Simulation summary

## orthorhombic zirconium digermanide [Cmcm]
r2SCAN results
V/N: 18.3 Å^3/atom
experimental value: volume 17.78 Å³/atom (diffraction)

## rhombohedral AlNbC [R3m]
optB88-vdW results
remark: doubtful: it includes the strain energy of another functional's geometry
ΔH<sub>f</sub>: -0.32 eV per atom

## GaB2N2P [P3m1]
LAK results
hole effective mass (harmonic mean over directions): 0.360 mₑ

## tetragonal Li<sub>2</sub>SrSiS<sub>4</sub> [I-42m]
r2SCAN results
electron DOS mass: 0.45 mₑ
electron effective mass in the lightest direction: 0.42 mₑ
heaviest principal electron mass: 0.49 mₑ
interband spacing to the next-higher band at the electron band edge: 1.55 eV
density of states effective mass of holes m<sub>dh</sub>: 0.87 mₑ
minimum eigenvalue of the hole effective-mass tensor: 0.80 mₑ

## TlSnF3 [R3m]
r2SCAN+rVV10 results
net magnetization: 0.00 μB per atom

## elpasolite Cs<sub>2</sub>NaErCl<sub>6</sub>
self-consistent phonons (a learned potential corrected by PBEsol, on DFT's structure as the potential relaxed it when warm) results
σ^A(300 K) from SCPH with the geometry optimized by a PBEsol-corrected ML potential: 0.38

## Rb [Im-3m], at 4.5 GPa
SevenNet-0 (machine-learned potential) results
V/N: 52.5 Å^3/atom
experimental value: Rb (Im-3m) at ambient pressure: volume 88.14 Å³/atom (77 K, diffraction)

## rhombohedral Ta<sub>2</sub>Os<sub>2</sub>Ga [R-3m]
r2SCAN results
ρ: 17.44 g/cm^3
cohesive energy of the solid: 7.33 eV per atom
DOS at the Fermi level: 0.29 per eV per atom

## zinc-blende ZnO, +1% (111) biaxial strain
PBEsol results
theoretical energy band gap: 0.58 eV
experimental value: unstrained ZnO (zinc blende, F-43m): band gap 3.27 eV

## tetragonal Li<sub>2</sub>Be<sub>2</sub>CTe [P4mm]
PBE results
V/N: 13.1 Å^3/atom

## rhombohedral CaNi<sub>2</sub>Ge [R-3m]
r2SCAN results
ρ: 6.22 g/cm^3
E<sub>hull</sub> (compound itself excluded from the hull): 32 meV atom⁻¹
cohesive energy of the solid: 4.23 eV per atom
DOS at the Fermi level: 0.28 per eV per atom

## Nb2TiC3 [P-3m1]
SevenNet-0 (machine-learned potential) results
single-crystal elastic constant C44: 164.7 GPa
Poisson's ratio from the Hill-averaged bulk and shear moduli: 0.298
polycrystalline P-wave velocity: 8.215 km/s
polycrystalline shear wave velocity: 4.407 km/s
Θ<sub>D</sub> (elastic): 658.0 K